DFT results

NiAs-type AlAs
functional: GFN1-xTB (tight binding)
remark: doubtful: it relaxed to a cell whose proportions differ from the given one's by over 8%
volume: 16.7 Å³ per atom
lab value: AlAs (F-43m): volume = 22.67 Å³/atom (diffraction)

rubidium thallium neptunium fluoride (RbTl2NpF8) [I-4m2, no. 119]
functional: r2SCAN
effective density of valence states at 300 K: 2.4e+20 per cm³
distance to the next valence band of its spin: 0.14 eV
distance to the valence top of the other spin: 0.66 eV

cesium gold oxide (CsAuO) [I4/mmm, no. 139]
functional: r²SCAN+rVV10
shear modulus: 11.3 GPa
Young's modulus: 30.0 GPa
Poisson ratio: 0.33
density: 7.35 g/cm³
hydrostatic bulk modulus: 29.7 GPa
universal anisotropy index: 1.6
lab value: CsAuO (tetragonal, KAgO type, I-4): density = 7.26 g/cm³ (directly measured density)

Ir-Pd-In compound IrPd2In3 [Cmmm, no. 65]
functional: r2SCAN
interband ε2 (0.5 eV): 101
interband ε2 (0.75 eV): 32
interband ε2 (1 eV): 15
interband ε2 (1.25 eV): 9.4
interband ε2 (1.5 eV): 7.1
interband ε2 (2 eV): 7.5

Zr2Cu3Al [P63/mmc]
functional: r2SCAN
mean Bader charge (Zr): 1.18 e
mean Bader charge (Cu): -1.00 e
mean Bader charge (Al): 0.63 e

Ca-Mg-Ag compound Ca3Mg2Ag [Cmmm, no. 65]
functional: r2SCAN
calculated band gap: 0.00 eV

Mg-Cu-Au compound Mg2CuAu4 [I4/mmm, no. 139]
functional: r2SCAN
volume: 17.7 Å³ per atom

Pd(BF4)2 [C2/m, no. 12]
functional: r²SCAN+rVV10 shifted to the HSE06 gap
refractive index at long wavelengths: 1.48
electronic permittivity: 2.18
refractive index at 589 nm: 1.49
birefringence at long wavelengths: 0.112
birefringence at 589 nm: 0.126
Abbe number: 48

tetragonal SrTiO3 [I4/mcm], -3% biaxial strain in the (001) plane, other dimensions held
functional: PBEsol
mean distance to the nearest neighbour: 2.040 Å
shortest distance from Sr to its first shell of neighbours: 2.527 Å
longest distance from Sr to its first shell of neighbours: 2.918 Å

barium europium vanadium oxide (Ba2EuV2O8) [R-3m, no. 166]
functional: r2SCAN
energy above hull: 37 meV/atom
cohesive energy: 6.05 eV/atom
density: 5.48 g/cm³

Hf8Al2C3N3 [P-3m1, no. 164], As_{N} (site 2 of 2), sublattice concentration 1/9
functional: MACE-MPA-0 (machine-learned potential)
substitution energy: 3.66 eV

PoO2 [Fm-3m, no. 225], under biaxial strain of +3% in the (001) plane, other dimensions fixed
functional: HSE06
lowest optical phonon at the zone centre (negative if imaginary): -139.6 cm⁻¹

FePtCu2 [I4/mmm]
functional: r2SCAN
states at Fermi level with spin-orbit coupling: 0.36 per eV per atom
cohesive energy with spin-orbit coupling: 4.50 eV/atom

chalcopyrite ZnGeSb2, electrons
functional: HSE06+SOC
Seebeck coefficient at 300 K (doping 1e+18 per cm³): -377 μV/K
Seebeck coefficient at 300 K (doping 1e+19 per cm³): -204 μV/K
Seebeck coefficient at 300 K (doping 1e+20 per cm³): -91 μV/K
Seebeck coefficient at 300 K (doping 1e+21 per cm³): -34 μV/K

La-Y-Cu compound LaY4Cu [P4/mmm, no. 123], with the lattice vectors of LaY4Ag
functional: HSE06
density of states within about 0.2 eV of the Fermi level: 1.225 states/eV per atom

Ag-Au-Al compound AgAu2Al2 [P-1, no. 2]
functional: r2SCAN
resistivity times mean free path along worst axis: 20.8 ×10⁻¹⁶ Ω m²

calcium manganese fluoride (CaMnF5) [C2/c, no. 15]
functional: r²SCAN+SOC
magnetic anisotropy constant: 0.68 MJ/m³
magnetic anisotropy energy: 0.43 meV per magnetic atom

ordered Mg2Si0.5Ge0.5O4 [F-43m, no. 216], (001)-plane biaxial strain: -0.75%
functional: HSE06
density: 4.032 g/cm³
mean distance to the nearest neighbour: 1.804 Å
shortest distance from Si to its first shell of neighbours: 1.668 Å
longest distance from Si to its first shell of neighbours: 1.668 Å
strain normal to the (001) plane: 0.563 %

Na4OAt2 [I4/mmm, no. 139]
functional: r²SCAN shifted to the HSE06 gap+SOC
refractive index at long wavelengths: 1.94
electronic permittivity: 3.77
refractive index at 589 nm: 2.03
birefringence at long wavelengths: 0.002
birefringence at 589 nm: 0.003
Abbe number: 12

Sr-Au-Sn compound SrAuSn [P63/mmc, no. 194]
functional: HSE06
calculated band gap: 0.00 eV

hexagonal GaTe, V_{Te}
functional: r²SCAN+rVV10 with HSE06 band edges
unpaired electrons (charge 0): 0.00
unpaired electrons (charge -1): 1
unpaired electrons (charge -2): 0.00

glassy GeTe (atomic ratio Ge:Te = 30:70)
functional: a learned potential
density: 5.301 g/cm³
number density: 28.730 atoms/nm³
mean coordination: 2.718

ordered LiHf0.5Ti0.5PtIn [P-4m2, no. 115]
functional: r2SCAN
electrons per atom (filled shells, Hf 5d): 3.1
band centre from the valence band top (filled shells, Hf 5d): -2.16 eV
electrons per atom (filled shells, Ti 3d): 2.9
band centre from the valence band top (filled shells, Ti 3d): -1.38 eV
electrons per atom (filled shells, Pt 5d): 8.9
band centre from the valence band top (filled shells, Pt 5d): -3.66 eV

layered hexagonal MgMoN2, +1.6% strain applied along the [11-20] axis
functional: HSE06
calculated band gap: 1.16 eV